Formula; Symmetry; measured; Functional; Remark; Formation energy [eV per atom]
IrLa₂Pt; P2₁/m, no. 11; -; DFT-r2SCAN; -; -1.0
hexagonal Laves phase Fe₂Ta; -; formation enthalpy -13.8 kcal/mol (298 K); AM05; -; -0.3
N₂OSr₃Zn; P4/mmm, no. 123; -; DFT-HSE06; -; -1.2
BaCu₁₀La; Pmmm, no. 47; -; DFT-PBEsol; -; 0.0
Al₈Cu₄Np; I4/mmm, no. 139; -; DFT-r2SCAN; -; -0.3
Au₂Cl₆CsRh; R3̄, no. 148; -; DFT (LDA); doubtful: it includes the strain energy of another functional's geometry; -0.8
MnP-type platinum monogermanide; -; formation enthalpy -91 kJ/mol (by direct synthesis calorimetry); vdW-DF3-opt2; -; -0.5
Sr2CuZn4Ga3; P-4m2; -; DFT-r2SCAN; -; -0.3
Ir2CuSn; Fm-3m; -; r2SCAN+D3(BJ); -; 0.0
Ge₄Sc₃Zn₄; C2/m, no. 12; -; DFT-r2SCAN; -; -0.4
HfO₆Pb₂; P4₂/mnm, no. 136; -; DFT-r2SCAN; -; -1.9
CaY2Au3; P4/mmm; -; rVV10; doubtful: it includes the strain energy of another functional's geometry; -0.9
Ga2BiSbS4; P2; -; optB88-vdW; doubtful: it includes the strain energy of another functional's geometry; -0.5
Ca3Co4Sn4; I-43m; -; DFT-r2SCAN; -; -0.3
CsS₄SrV; P2₁/m, no. 11; -; r2SCAN+rVV10; -; -1.6
HfNb2C; Cmmm; -; DFT-HSE06; doubtful: it includes the strain energy of another functional's geometry; -0.5
ordered Mg₀.₅Hg₀.₂₅Zn₀.₂₅Te; P3m1, no. 156; -; DFT-r2SCAN; -; -0.7
4H-cadmium(II) telluride; -; CdTe (F-43m): formation enthalpy -101 kJ/mol (at 298 K, by metal solution calorimetry); DFT-r2SCAN; -; -0.6
ordered Mg₀.₅Cd₀.₅Te₀.₇₅S₀.₂₅; Pm, no. 6; -; DFT-PBEsol; -; -0.6
ordered AgAlS₀.₅TeSe₀.₅; C2, no. 5; -; DFT-HSE06; -; -0.6
F₂Mn₂O; C2/c, no. 15; -; r2SCAN+U; -; -2.5
TiSiO4; I-4; -; DFT-r2SCAN; -; -3.0
Cm₂SeF₄; R3̄m, no. 166; -; DFT-r2SCAN; -; -3.8
AuLa₂Si; Amm2, no. 38; -; SevenNet-0 (machine-learned potential); -; -0.8
HfMgN₂; R3̄m, no. 166; -; DFT-r2SCAN; -; -1.7
high-temperature clinoenstatite (magnesium metasilicate); -; MgSiO3 (enstatite, Pbca): formation enthalpy -1549 kJ/mol, or -3.2109 eV/atom (298 K); DFT-r2SCAN; -; -3.1
Ni3Mn3V4O16; C2221; -; r2SCAN+U; -; -2.1
C6H14AgN4O12; P-1; -; DFT-r2SCAN; doubtful: it includes the strain energy of another functional's geometry; -0.8
Ag₂RaS₄Si; I222, no. 23; -; SCAN; doubtful: it includes the strain energy of another functional's geometry; -1.0
NaPbMnH6; F-43m; -; AM05; -; 0.1
Ca₂LiMn₂P₃; P6₃/mmc, no. 194; -; DFT-r2SCAN; -; -1.0
Cu₄InSc; F4̄3m, no. 216; -; DFT-r2SCAN; -; -0.3